Calculated properties

TbZrVO6 [C2/c]
functional: r²SCAN
remark: 4f levels left out
theoretical band gap E_g: 2.83 eV

ordered AlAs0.2Sb0.8 [R3m]
functional: mBEEF
theoretical band gap E_g: 0.93 eV

Ba3Ta2O8 [R-3m]
functional: DD-RSH-CAM
theoretical band gap E_g: 7.68 eV

MgZrSb (001) [I4/mmm], 22.1 Å thick
functional: r²SCAN
theoretical band gap E_g: 0.00 eV

TiO2-II [Pbcn], -1.5% biaxial strain in the (001) plane
functional: HSE
theoretical band gap E_g: 4.16 eV
measured: TiO2 (Pbcn): band gap = 3.18 eV (powder, nanostructure, valence-loss EELS and UV-VIS diffuse reflectance)

GdAg14Cd6GaSn6Te14Se14 [P1]
functional: HSE
theoretical band gap E_g: 0.59 eV

PbS2 [Pnnm]
functional: r²SCAN
theoretical band gap E_g: 0.79 eV

SrCu(HF2)F4 [P-1]
functional: HSE
theoretical band gap E_g: 3.92 eV

Sc5AlSn3 [P6_3/mcm]
functional: r²SCAN
theoretical band gap E_g: 0.00 eV

C30H18N4 [P-1]
functional: r²SCAN+rVV10
theoretical band gap E_g: 0.72 eV

Ba16Hf3Ti12SnO48 [I4mm]
functional: HSE
theoretical band gap E_g: 3.68 eV

SrGeP2O8 [C2/m], +1.2% (001) biaxial strain
functional: HSE
theoretical band gap E_g: 6.26 eV

mercury(II) selenide (HgSe) [R3m]
functional: HSE
theoretical band gap E_g: 0.00 eV
measured: HgSe (F-43m): band gap = 0.0 eV (zero-gap material)

cobalt arsenide sulfide (CoAsS) [P2_13]
functional: HSE
theoretical band gap E_g: 1.76 eV
measured: CoAsS (cobaltite, Pca21): band gap = 0.6 eV (298 K)

Tl2TeS3 [Pnma]
functional: HSE
theoretical band gap E_g: 1.71 eV
measured: smallest direct gap = 1.61 eV (UV/Vis/NIR absorption)

vacancy-ordered double perovskite rubidium hexachlorostannate(IV)
functional: HSE
theoretical band gap E_g: 3.91 eV
measured: optical gap = 4.42 eV (powder, diffuse reflectance)

silver indium ditelluride (AgInTe2) [R3m]
functional: r²SCAN+SOC
theoretical band gap E_g: 0.00 eV
measured: AgInTe2 (chalcopyrite, I-42d): band gap = 0.96 eV

L12 Pt3Ag [Pm-3m]
functional: HSEsol
theoretical band gap E_g: 0.00 eV

TaVCo2Ni2Si6 [Pm], 1 + 1 superlattice
functional: HSE
theoretical band gap E_g: 0.23 eV

luzonite-type In0.25Ga0.75P
functional: HSE
theoretical band gap E_g: 2.05 eV

Ba2LaIr3O12 [R-3m]
functional: HSE
theoretical band gap E_g: 0.00 eV

Cs2BaZnCdS4 [Cm]
functional: HSE
theoretical band gap E_g: 3.02 eV

sodium orthostannate (Na4SnO4) [P-1]
functional: HSE
theoretical band gap E_g: 3.77 eV

Nb2Sn3Se10 [C2/m], on the lattice of Nb2Sn3S10
functional: HSE06+D3(BJ)
theoretical band gap E_g: 0.00 eV

AlRuO3 [R32]
functional: HSE
theoretical band gap E_g: 1.50 eV

CsLi3Ta4S12 [Im-3]
functional: HSE
theoretical band gap E_g: 0.67 eV

Cd4Zn4Se7Te [Pmm2], +3% shear strain between [001] and [100]
functional: N12-SX
theoretical band gap E_g: 1.62 eV

H6TeO6 [P2_1/c]
functional: HSE
theoretical band gap E_g: 5.51 eV

RuSbS [P21/c]
functional: HSE
theoretical band gap E_g: 1.55 eV

NiPt3Cu8 [P-3m1]
functional: HSEsol
theoretical band gap E_g: 0.00 eV

HgAsP [Pna2_1]
functional: HSE
theoretical band gap E_g: 1.24 eV

Fr2PbF8 [C2/m]
functional: HSE
theoretical band gap E_g: 5.05 eV